a hybrid's calculation of manganese's light (HSE06 ΔSCF on r2SCAN+U's structure, scaled to measurement) run on monoclinic Mg4ZnO5 (#15) finished: luminescence energy of divalent manganese = 1.65 eV
r2SCAN+rVV10 run on C4H9B5La2O15 (Cc) finished: elastic modulus c11 = 70.9 GPa, elastic modulus c12 = 31.8 GPa, elastic modulus c13 = 30.7 GPa, elastic modulus c22 = 73.4 GPa, elastic modulus c23 = 29.4 GPa, elastic modulus c33 = 151 GPa
r2SCAN meta-GGA run on cubic ScNiRhGa (#216) finished: electron occupation of the 3d subshell per scandium atom = 1.9, EF-referenced center of mass of the occupied Sc 3d partial DOS = -2.80 eV, electron occupation of the 3d subshell per nickel atom = 8.8, EF-referenced center of mass of the occupied Ni 3d partial DOS = -2.28 eV, electron occupation of the 4d subshell per rhodium atom = 8.4, EF-referenced center of mass of the occupied Rh 4d partial DOS = -2.97 eV
r2SCAN meta-GGA run on monoclinic Y4CSeS2 (#10) finished: C-site Vzz = 0.17 ×10²¹ V/m², asymmetry parameter of the electric field gradient at C = 0.45, Se-site Vzz = 2.23 ×10²¹ V/m², asymmetry parameter of the electric field gradient at Se = 0.87
r2SCAN+U run on BaAgCoF6 (P1) finished: hull distance = 20 meV/atom, density = 5.61 g/cm^3
r2SCAN meta-GGA run on triclinic YTi53C27N27 (#1) finished: formation energy per atom = -1.5 eV per atom
r2SCAN+rVV10 run on C12H16N2NiO8 (P-1) finished: mean atomic volume = 8 Å^3/atom [experiment: volume = 8.76 Å³/atom (123 K, diffraction)]
r2SCAN+rVV10 with HSE06 band edges run on orthorhombic Ba2CaBi2 (#36), point defect V_Ba, at (0, 0.04, 0) on Wyckoff site 4a, growth optimized to form this defect finished: formation energy (EF = Eg/2) = 2.18 eV
r2SCAN meta-GGA run on tetragonal Y2Pt4Ga3Ge (#115) finished: Bader volume averaged over Y sites = 15.5 Å³, Bader volume averaged over Pt sites = 23.7 Å³, Bader volume averaged over Ga sites = 13.6 Å³, Bader volume averaged over Ge sites = 15.6 Å³
r2SCAN with spin–orbit coupling run on triclinic Cu4Mo5O17 (#2), CB electrons (remark: The undoped crystal's own electrons and holes change the coefficient by 10 μV/K or more up to 10¹⁸ per cm³ at 600 K and up to 10¹⁹ at 900 K, and the second set's often at heavier doping and lower temperature too. Those values hang on the gap, and on giving electrons and holes the same relaxation time. r2SCAN usually makes a gap too narrow. HSE06 gives these bands a gap of 1.66 eV; The electrons are so heavy that they may hop rather than move in bands, which the calculation assumes) finished: maximum PF/τ at 300 K = 4.1 ×10¹⁰ W/(m K² s), maximum PF/τ at 600 K = 4.5 ×10¹⁰ W/(m K² s), maximum PF/τ at 900 K = 5.1 ×10¹⁰ W/(m K² s)
r2SCAN meta-GGA run on tetragonal BaPd4BiP2 (#123) finished: unscreened Drude plasma frequency ħω_p = 4.45 eV, minimum unscreened plasma energy over polarizations = 1.80 eV, lowest plasmon energy = 11.77 eV, plasmonic quality factor −ε1/ε2 at 633 nm = 0.73, αs (opaque sample) = 42 %, VLT (10 nm film) = 42 %
r2SCAN meta-GGA run on Ba3Au4Sn4 (Immm) finished: mean atomic volume = 29 Å^3/atom